Computed values

Formula  Space group  System  Theory  Remark  Result  measured
tetragonal K2SnCl6  -  under uniaxial strain of +1.5% in the [001] direction  rSCAN  -  theoretical smallest direct gap 3.232 eV  -
B2AlN3  I-4m2, tetragonal  -  HSE06@PBE  -  theoretical smallest direct gap 5.015 eV  -
ordered Ga0.75Al0.25N  Cm, monoclinic  -  LDA  -  energy of formation -1.07 eV per atom  -
scheelite-type BaMoO4  -  -  r²SCAN  -  hole self-trapping energy 0.71 eV; depth of the self-trapped hole's level 2.15 eV  -
Na2BrCl5  C2/m  -  HSE06, on the structure from r2SCAN+rVV10  -  electronic permittivity in HSE06 3.22  -
rhombohedral BiI3  -  -  r2SCAN+rVV10  -  energy of formation -0.51 eV per atom  formation enthalpy -150 kJ/mol (at 298 K)
BaMg2Sb2  P-3m1, trigonal  -  PBEsol  -  bulk modulus 40 GPa  -
Lu5(BO3)3(CO3)3  P3  -  r²SCAN  without LO-TO splitting  top optical phonon 1600 cm⁻¹  -
MnI2  P4_2/nmc, tetragonal  -  r2SCAN+U+rVV10  -  largest atomic moment 4.50 μB; magnetisation 0.00 T; lead of parallel spins over the best other order -32.8 meV per magnetic atom  MnI2 (trigonal, P-3m1): ordered moment 4.6 μB (for Mn, 1.3 K)
CuMn2Cl6  C2/m, monoclinic  -  r2SCAN+U+rVV10  -  density 3.44 g/cm³; energy above competing phases 55 meV/atom; states at Fermi level 0.08 per eV per atom  -
UIr2Si2  I4/mmm, tetragonal  spin polarization neglected  r²SCAN  -  energy of formation -0.83 eV per atom  -
ZrRuPtSi2  I-4m2, tetragonal  -  PBEsol  -  density of states within about 0.2 eV of the Fermi level 0.370 states/eV per atom; shear modulus (Hill average) 99.93 GPa; Young's modulus (Hill average) 258.5 GPa; elastic constant C11 333.3 GPa; elastic constant C12 153.4 GPa; elastic constant C13 134.4 GPa  -
Ti3NbC2  R-3m, rhombohedral  -  r²SCAN  -  density 5.35 g/cm³; cohesive energy 6.63 eV/atom; states at Fermi level 0.62 per eV per atom  -
pyrochlore Y2Pt2O7  -  -  r²SCAN  -  net moment 0.00 μB per atom  -
BiBeCl5  P2_1/c, monoclinic  -  r2SCAN+rVV10  -  density 3.60 g/cm³; energy above competing phases 38 meV/atom; cohesive energy 3.25 eV/atom  -
GaNbO4  C2/m, monoclinic  -  HSE06  -  theoretical band gap 5.12 eV  -